DFT results

Task: estimate the DFT-HSE06 result for BiCuSCl2 (Cmcm).
Answer: calculated Eg (direct) 1.63 eV, calculated band gap including spin-orbit coupling 1.26 eV and calculated smallest same-k valence-to-conduction gap with SOC 1.26 eV
Measurements on BiCuSCl2 (Cmcm) find a band gap of 1.44 eV (polycrystal, optical transmission).

Task: estimate the DFT-HSE06 result for TlAlTe₂ (I4/mcm, no. 140).
Answer: calculated Eg (direct) 1.01 eV, calculated band gap including spin-orbit coupling 0.80 eV and calculated smallest same-k valence-to-conduction gap with SOC 0.82 eV

Task: estimate the DFT-r2SCAN result for MnFe6Al3 (P21/m).
Answer: cell volume per atom 13 Å^3/atom

Q: What does DFT-r2SCAN give for the (001) surface of Nb2VMn6 (P1)?
A: The E_surf is 2.2 J m⁻².

Task: estimate the DFT-HSE06 result for NaLiNb₂Se₄ (P3̄m1, no. 164).
Answer: calculated VBM–CBM gap 1.0 eV

Q: What does DFT-r2SCAN give for Sr₃Mg₂In₃ (Cmcm, no. 63)?
A: The hyperbolic window width is 0.00 eV and the average interband ε₂ between 800 and 2500 nm is 28.

Task: estimate the r²SCAN+rVV10 result for K₃PrTm₂Te₆ (C2/m, no. 12).
Answer: energy spacing of the two uppermost valence bands 0.00 eV

Task: estimate the r²SCAN+rVV10 result for BaLa₃S₄ (P6₃/mmc, no. 194).
Answer: DOS at EF 0.48 per eV per atom